Formula  Space group  Case  Functional  Average volume per atom [A^3/atom]  observed
GaBPSb  P3m1  -  PET-MAD-S 1.6 (machine-learned potential)  19.2  -
PaAu$_{2}$Al  Fm-3m  -  r²SCAN  20.3  -
CdPbPo$_{2}$  P2$_{1}$2$_{1}$2$_{1}$  -  r2SCAN+rVV10  35.2  -
SnSi2CGe2  P3m1  at 5 GPa  r²SCAN  18.6  -
Rb2ThF6  P-62m  -  r²SCAN  17.3  volume = 17.29 Å³/atom (diffraction)
β-CoAl  -  -  PET-OMat-S (machine-learned potential)  11.6  -
layered double perovskite Cs$_{4}$MnSb$_{2}$Cl$_{12}$  -  -  r2SCAN+U+rVV10  30.7  -
K3ReN3  Cmcm  -  r²SCAN  19.4  -